Experimental results

compound, source, cell volume V [Å³]
"LaCO3F (hexagonal bastnäsite, P-62c, Z = 6, 298 K, powder XRD)", lab-measured, 439.8
"C9H8N2O (P-1, Z = 2, 293 K, diffraction)", lab-measured, 392.8
"RbHoSe2 (R-3m, hexagonal axes, 12 atoms per cell, 273 K, diffraction)", lab-measured, 359.1
"Na5Tb(WO4)4 (I41/a, Z = 4, single crystal, 300 K, single-crystal XRD)", lab-measured, 1497
"Na3AlP3NO9 (P213, 68 atoms per cell, 293 K, diffraction)", lab-measured, 797.6
"C9H6N2 (P-1, 34 atoms per cell, 295 K, diffraction)", lab-measured, 380.6
"Ca9B2C4Cl8 (Cmcm, Z = 4, diffraction)", lab-measured, 1886
"ZrC (fcc, Fm-3m, Z = 4)", lab-measured, 103.4